DFT results

According to r²SCAN+U, Ba2La4CuPtO10 (Cmmm) has a calculated least direct gap of 1.74 eV. At the DFT-r2SCAN level, Cu₄Pd₂Ca₂P₅ (I4/mmm, tetragonal) shows a quadrupole coupling size (Cu) of 6.16 MHz and a highest NQR line (Cu) of 3.12 MHz. According to DFT-r2SCAN, Nb₅Si₂Sb (I4/mcm, tetragonal) (remark: metallic, and in good metals electrons carry most of the heat) has a bulk over shear modulus of 1.72, a longitudinal sound speed of 6.55 km/s, a transverse sound speed of 3.75 km/s, a mean sound speed of 4.17 km/s, a Debye temperature of 481 K and a minimum lattice thermal conductivity of 1.2 W/(m K). According to r²SCAN+rVV10, CaCsI₂Br (P4/mmm, tetragonal) has an electron mass (in the ab plane) of 0.42 m_e and an electron mass (along c) of 2.7 m_e. At the r²SCAN+rVV10 with HSE06 band edges level, Ge₂Sb₂Te₅ (0001) on a K₂PtS₂ (001) substrate shows a valence offset (film less substrate) of 0.192 eV and a conduction offset (film less substrate) of -1.88 eV. At the r²SCAN+U level, spinel Ni₃O₄ shows a bulk modulus of 197 GPa. According to DFT-PBEsol, Al6As5N (P31m) has a Vickers hardness (empirical estimate) of 6.503 GPa, a longitudinal speed of sound in a polycrystal of 6.125 km/s, a transverse speed of sound in a polycrystal of 3.374 km/s and an elastic Debye temperature of 411.5 K. According to r²SCAN + spin-orbit coupling, p-type carriers in In₃Y₂LaTe₆ (C2/m, monoclinic) (remark: The undoped crystal's own electrons and holes change the coefficient by 10 μV/K or more up to 10¹⁸ per cm³ at 300 K, up to 10¹⁹ at 600 K and up to 10¹⁹ at 900 K, and the second set's often at heavier doping and lower temperature too. Those values hang on the gap, and on giving electrons and holes the same relaxation time. r2SCAN usually makes a gap too narrow. HSE06 gives these bands a gap of 0.28 eV) has a highest power factor over relaxation time (with a coefficient of at least 100 microvolt per K, 900 K) of 7.5 ×10¹⁰ W/(m K² s). According to DFT-r2SCAN, Zr₃MgC₂ (P6₃/mmc, hexagonal) has a bulk modulus of 114 GPa. According to r²SCAN-L, TaAl₂C₂ (Immm, orthorhombic) (under 4.5 GPa) has a density of states within about 0.2 eV of the Fermi level of 0.370 states/eV per atom. According to r²SCAN+rVV10, Ir(111) on CaTiO3(001) (orthorhombic perovskite structure) has a spacing of 2.05 Å. At the DFT-PBEsol level, Nb₃As (Pm3̄n, cubic) (remark: without LO-TO splitting) shows a highest zone-center phonon of 278 cm-1. At the DFT-r2SCAN level, MnGdSi (P4/nmm, tetragonal) shows a magnetic moment of 2.62 μB/atom. Measurements on it find a saturation moment per atom of 1.667 μB (magnetisation). At the DFT-r2SCAN level, a (111)-oriented surface of Ga₁₆CdY₇ (Amm2, orthorhombic) (same orientation, cut at a different position) shows a surface energy of 1.02 J/m2. At the r²SCAN+U level, TiMn₂Ba₃O₉ (P6₃/mmc, hexagonal) shows an electrons per atom (filled shells, O 2p) of 5.1 and a band centre from the valence band top (filled shells, O 2p) of -2.13 eV. According to r²SCAN+rVV10, the (101) surface of RhAl31Bi16Sb16 (C2) has a surface energy of 0.82 J/m2. According to DFT-r2SCAN, ordered V₃Ga₀.₂₅Al₀.₇₅ (Pmmm, orthorhombic) has an electrons per atom (filled shells, V 3d) of 4.0, a band centre from the Fermi level (filled shells, V 3d) of -1.45 eV, an electrons per atom (filled shells, Ga 4s) of 1.2, a band centre from the Fermi level (filled shells, Ga 4s) of -7.26 eV, an electrons per atom (filled shells, Ga 4p) of 2.8 and a band centre from the Fermi level (filled shells, Ga 4p) of -2.81 eV. At the DFT-r2SCAN level, HfAuAl2 (P4/mmm) shows an absorption of a small sphere in water (400 to 700 nm) of 14 μm²/μm³ and an absorption of a small sphere in water (700 to 1350 nm) of 6.9 μm²/μm³. At the r²SCAN+rVV10 level, LaCsTeBr₂ (Cmcm, orthorhombic) shows a quadrupole coupling size (La) of 51.0 MHz, a highest NQR line (La) of 10.9 MHz, a field gradient Vzz (Te) of -13.7 ×10²¹ V/m², a field gradient's asymmetry (Te) of 0.03, a field gradient Vzz (Br) of 5.69 ×10²¹ V/m² and a field gradient's asymmetry (Br) of 0.16. At the r²SCAN+rVV10 level, CrSiTe₃ (R3̄, rhombohedral) shows an energy above hull of 0.0 meV/atom, a cohesive energy of 3.54 eV/atom, a density of 5.51 g/cm³ and a formation energy with spin-orbit coupling of -0.319 eV/atom. In experiments on CrSiTe3 (R-3), the density is 5.621 g/cm³ (hexagonal, calculated from X-ray cell). According to DFT-r2SCAN, RhRu₂Ta₃ (P4/mmm, tetragonal) has an elastic constant (C11) of 402 GPa, an elastic constant (C12) of 185 GPa, an elastic constant (C13) of 191 GPa, an elastic constant (C33) of 403 GPa, an elastic constant (C44) of 77.7 GPa and an elastic constant (C66) of 66.1 GPa. According to DFT-r2SCAN, a (116)-oriented surface of Al₂Au₇Ag (I4/mmm, tetragonal) has a surface energy of 0.92 J/m2. According to r²SCAN+rVV10, C11H13Cl2N3OPt (P-1) has an electron density of states mass of 5.7 m_e, an effective density of conduction states at 300 K of 3.4e+20 per cm³, a distance to the next conduction band of 0.09 eV, a hole mass of 28 m_e, a hole density of states mass of 13 m_e and an effective density of valence states at 300 K of 1.1e+21 per cm³. According to DFT-r2SCAN, Mo₃MgS₄ (P1̄, triclinic) has an elastic constant (C24) of 0.8 GPa, an elastic constant (C25) of 1.0 GPa, an elastic constant (C26) of 0.5 GPa, an elastic constant (C34) of -7.1 GPa, an elastic constant (C35) of 10.0 GPa and an elastic constant (C36) of 0.8 GPa.